{"formula": "trigonal WCu9Al2", "sg": "#164", "case": "2.5 GPa", "xc": "PBEsol", "lattice constant a [Å]": 4.079, "lattice parameter c [Å]": 10.00, "ρ [g/cm³]": 9.326, "⟨dNN⟩ [Å]": 2.458, "average of the 8 shortest interatomic distances from the W site [Å]": 2.533}
{"formula": "monoclinic ordered Sn0.5Si0.5O2", "sg": "#7", "case": "neutral O-site vacancy (site 2 of 4), 24-atom host supercell, chemical potentials taken from the elemental phases", "xc": "r²SCAN", "ΔEf [eV]": 3.57}
{"formula": "Ra2SrCa", "sg": "F-43m", "xc": "PBEsol with the coupling to phonons", "electronic specific heat coefficient γ [mJ/(mol K²)]": 17.08}
{"formula": "hexagonal ZnMoN2", "sg": "#194", "xc": "r2SCAN, with faces that PET-OMat relaxed and DFT didn't", "formation energy ΔEf of a 5 nm nanocrystal, based on slabs optimized with a machine-learning force field alone [eV per atom]": -0.286}
{"formula": "cubic ErNbRu2", "sg": "#225", "xc": "PBEsol", "ρ [g/cm³]": 11.56, "electronic density of states at the Fermi level N(EF) [per eV per atom]": 0.18}
{"formula": "tetragonal GaCu2", "sg": "#139", "xc": "PET-MAD-S 1.6 (machine-learned potential)", "lowest q = 0 optical phonon frequency ν_opt (minus sign if imaginary) [1/cm]": 167.3}
{"formula": "monoclinic lead thiocyanate", "sg": "#15", "xc": "r²SCAN", "remark": "without LO-TO splitting", "highest optical phonon frequency at Γ [1/cm]": 2066, "observed": "highest zone-centre phonon 2034 cm⁻¹ (powder, 295 K, Raman)"}
{"formula": "rhombohedral ordered TlSn0.5Ge0.5I3", "sg": "#146", "xc": "HSE06", "calculated smallest direct gap [eV]": 1.37}